How well do first-principles methods describe UIrGe (Pnma)?

Band gap: calculated: DFT (PBE) 0.00 eV; r²SCAN+rVV10 0.00 eV; DFT (r2SCAN) 0.00 eV | measured: 0 eV (a metal, no gap)